compound, source, unit cell volume
"Zr3Al (L1_2, Pm-3m, Z = 1)", experimental, "84.09 Å³, or 21.02 Å³ per atom"
"NaLiYb2F8 (Cmcm, 48 atoms per cell, diffraction)", experimental, "591.9 Å³, or 12.33 Å³ per atom"